Compound & Symmetry & Case & Theory & Remark & Result & lab value \\
\hline
LaYSc2 & Cmmm & - & DFT (r2SCAN) & - & atomic volume 29.5 Å³ per atom & - \\
As1 Cu3 Se4 & I-42m & point defect V_Cu⁰, lattice site 2a (0 0 0), μ_Cu at the Cu-rich limit & DFT (r2SCAN) & - & energy of formation with atoms fixed at their unrelaxed positions 0.60 eV; change in total magnetic moment 0.0 μ_B & - \\
O6 Sc1 Y3 & Ia-3 & point defect Sc_i & r2SCAN with HSE06 band edges & - & (0/-1) level relative to the valence band maximum 4.83 eV; (0/-1) level's depth below the conduction band minimum 0.54 eV; (-1/-2) level relative to the valence band maximum 5.12 eV; (-1/-2) level's depth below the conduction band minimum 0.25 eV; (-2/-3) level relative to the valence band maximum 5.32 eV; (-2/-3) level's depth below the conduction band minimum 0.04 eV & - \\
Ge2 Sc6 Si1 Te3 & C2/m & - & hybrid DFT (HSE06) & - & theoretical band gap including spin-orbit coupling 0.00 eV & - \\
Gd1 Ge1 O1 P1 & R-3m & - & r2SCAN+rVV10 & - & energy separation to the next valence band of the same spin 1.43 eV & - \\
As1 Dy1 Te1 & Pnma & - & r2SCAN shifted to the HSE06 gap & - & refractive index n_a at 589 nm 4.71; refractive index n along [010] at λ = 589 nm 4.82; index of refraction along c at a wavelength of 589 nm 3.69 & - \\
Br6 K1 Sr1 U1 & P-31c & - & r2SCAN+U & - & V_zz at the K nucleus 0.199 ×10²¹ V/m²; asymmetry parameter of the electric field gradient at K 0.00; K NQCC (absolute value) 0.290 MHz; K NQR frequency ν_NQR (highest line) 0.145 MHz; V_zz at the Sr nucleus 1.29 ×10²¹ V/m²; asymmetry parameter of the electric field gradient at Sr 0.00 & - \\
C7H12NO5P & P-1 & - & r2SCAN+rVV10 & - & theoretical band gap E_g 4.13 eV & - \\
Ba1 Ir2 P2 & P3221 & - & hybrid DFT (HSE06) & - & theoretical band gap E_g 0.47 eV & - \\
Br1 In1 O3 Sr2 & P4/nmm & - & r2SCAN+rVV10 & - & occupation n_4p per Br atom 5.7; bromine 4p band centre (filled states only, valence band top at zero) -2.36 eV & - \\
Bi2 Po2 S1 & - & freestanding sheet, bilayer, 180° twist, Po on top of Po & rev-vdW-DF2 & - & interlayer binding energy of the bilayer 0.204 J/m² & - \\
Sn3SeS5 & R3 & - & rev-vdW-DF2 & doubtful: it includes the strain energy of another functional's geometry & ΔH_f -0.50 eV atom⁻¹ & - \\
Al1 Li1 Mg1 Ru1 & F-43m & - & DFT (r2SCAN) & - & atomic volume 14.4 Å³ per atom & - \\
Zn2SnGeP4 & C2 & C2 order & SevenNet-l3i5+D3(BJ) (machine-learned potential) & - & ΔH_f -0.18 eV atom⁻¹ & - \\
Sr-fresnoite (Sr2TiSi2O8) & - & - & DFT (r2SCAN) & - & average Sr Bader charge 1.70 e; average Ti Bader charge 2.29 e; average Si Bader charge 3.31 e; average O Bader charge -1.54 e & - \\
Ag1 Ni2 S4 V1 & P-42m & - & DFT (r2SCAN) & - & root mean square atomic displacement (Ag, ∥ c, 298 K) 0.103 angstrom; root mean square atomic displacement (Ag, ⊥ c, 298 K) 0.202 angstrom; root mean square atomic displacement (Ni, ∥ c, 298 K) 0.180 angstrom; root mean square atomic displacement (Ni, ⊥ c, 298 K) 0.119 angstrom; root mean square atomic displacement (V, ∥ c, 298 K) 0.099 angstrom; root mean square atomic displacement (V, ⊥ c, 298 K) 0.097 angstrom & - \\
Sn2 Ta1 & I4/mcm & (101) surface, 6.5 Å thick film & hybrid DFT (HSE06) & doubtful: the cells may differ in a second way, such as a distortion that only some of them made, so their differences needn't come from the stated change & mean density of states in a window of roughly ±0.2 eV centred on E_F 0.512 states/eV per atom & - \\
Ni1 Ru2 V3 & Cmmm & - & DFT (r2SCAN) & - & first-neighbor distance r(V–Ni) 2.37 angstrom; first-neighbor distance r(V–Ru) 2.52 angstrom & - \\
ordered W0.3125Mo0.6875 & Pm & - & DFT (r2SCAN) & - & average QTAIM atomic volume of W 16.6 Å3; average QTAIM atomic volume of Mo 15.3 Å3 & - \\
ordered Mg0.25Cd1.75Si & P-43m & - & hybrid DFT (HSE06) & doubtful: it includes the strain energy of another functional's geometry & ΔH_f 0.17 eV atom⁻¹ & - \\
amorphous Si51Al49 oxynitride with 31% N & - & - & r2SCAN+rVV10 & a learned potential made the glass & density 2.92 g cm⁻³ & - \\
Ca1 Fe1 Nb1 O6 Sr1 & F-43m & - & r2SCAN+U & - & theoretical smallest direct gap 2.64 eV & - \\
B1 In1 N2 & P-4m2 & +3% uniaxial deformation along [001] & MS2 & - & strain energy E_s 9.655 meV atom⁻¹; longitudinal stress in uniaxial tension (+) or compression (−) 10.75 GPa & - \\
C6H3F3 & C2/c & at 2 GPa & r2SCAN+D3(BJ) & - & atomic volume 9.5 Å³ per atom & C6H3F3 (C2/c) at ambient pressure: volume 11.65 Å³/atom (233 K, diffraction) \\